We ran DFT (PBEsol) on Ti2CSn MAX phase (uniaxially strained by -1% along [0001]) and found that its length of lattice vector a is 3.146 Å, its cell length c is 13.49 Å, its crystal density is 6.500 g/cc, its mean nearest-neighbour (NN) spacing is 2.320 Å, its shortest Ti–neighbor distance in the first coordination shell is 2.122 Å and its maximum distance from Ti to its first-shell neighbors is 2.122 Å. Experiment gives unstrained Ti2CSn (211 MAX phase, P63/mmc) a density of 6.36 g/cm³ (theoretical density from lattice parameters). Experiment gives unstrained Ti2CSn (P63/mmc) a = 3.16, c = 13.68 Å.

We ran DFT (PBEsol) on hexagonal IrCo3 (#187) and found that its length of lattice vector a is 2.581 Å, its cell length c is 8.042 Å, its crystal density is 13.21 g/cc, its mean nearest-neighbour (NN) spacing is 2.467 Å and its average distance d_avg from Ir to the 12 nearest atoms is 2.578 Å.

When rhombohedral Ge2STe (#160) (+0.5% (0001) biaxial strain) is calculated with rev-vdW-DF2, the length of lattice vector a is 4.024 Å, the cell length c is 20.42 Å, the crystal density is 5.305 g/cc, the mean nearest-neighbour (NN) spacing is 2.704 Å, the shortest Ge–neighbor distance in the first coordination shell is 2.603 Å and the maximum distance from Ge to its first-shell neighbors is 2.997 Å.

We ran DFT (PBEsol) on tetragonal LaAlGe (#109) and found that its length of lattice vector a is 4.308 Å, its cell length c is 14.74 Å, its crystal density is 5.790 g/cc and its mean nearest-neighbour (NN) spacing is 2.726 Å. Experiment gives it a = 4.334, c = 14.81 Å (LaPtSi-type tetragonal, single crystal, 250 K, single-crystal x-ray diffraction).

We ran DFT (PBEsol) on LiH (Fm-3m) and found that its length of lattice vector a is 3.974 Å, its crystal density is 0.841 g/cc, its mean nearest-neighbour (NN) spacing is 1.987 Å and its average distance d_avg from Li to the 6 nearest atoms is 1.987 Å. In experiments on LiH (Fm-3m), a = 4.08 Å (NaCl type, 298 K) and the density is 0.78 g/cm³ (288 to 293 K).

When rhombohedral InGaN2 (#160) (uniaxially strained by -1.5% along [0001]) is calculated with DFT (PBEsol), the length of lattice vector a is 3.360 Å, the cell length c is 16.28 Å, the crystal density is 6.654 g/cc, the mean nearest-neighbour (NN) spacing is 1.985 Å, the shortest Ga–neighbor distance in the first coordination shell is 1.911 Å and the maximum distance from Ga to its first-shell neighbors is 2.022 Å.

We ran DFT (PBEsol) on trigonal SrCd2As2 (#164) and found that its length of lattice vector a is 4.442 Å, its cell length c is 7.337 Å, its crystal density is 6.124 g/cc and its mean nearest-neighbour (NN) spacing is 2.797 Å. As measured, it has a = 4.46, c = 7.42 Å.

We ran DFT (PBEsol) on P substituting for C in T2-MgAl2C2 (P-3m1) (8.33% P) and found that its length of lattice vector a is 3.418 Å, its cell length c is 5.879 Å, its average distance from the impurity site to the 4 nearest atoms is 2.362 Å and its relative change in volume per atom is 4.456 %.